r2SCAN+DMFT at 600 K with a fixed double counting gives V7Rh (Im-3m) a relative change in ρ at one-tenth of the assumed scattering rate of 83 %.
HSE06 predicts that AgV3O8 (C2/m) has a theoretical Eg of 1.24 eV.
HSE06 gives RaBiO3 (R-3) a theoretical Eg of 0.49 eV.
r2SCAN gives FeNiPt2 (I4/mmm) an optical dielectric constant (real part, 633 nm) of -3.5 and an ε2 at 633 nm of 37.
r2SCAN+SOC gives MgCd2Cl6 (C2/m) a r²SCAN bandgap including SOC of 4.46 eV.
r2SCAN predicts that FeS (P2/c) has a largest atomic magnetic moment of 3.15 μB, a Js of 0.00 T, an absolute DOS spin polarization at EF of 0.00 % and an energy gain of the FM state over the most stable alternative spin configuration of -152.5 meV per magnetic atom. When FeS (P-62c) is measured, the ordered moment is 3.21 μB (for Fe).
PBEsol gives the (11-20) surface plane of Mg2Cd2S3Te (R3m) (8.4 Å film) a theoretical Eg of 1.78 eV.
r2SCAN predicts that BaMgCd (P-6m2) (on the lattice of BaMgAg) has a lowest zone-center optical phonon frequency (negative if imaginary) of 75.52 cm-1.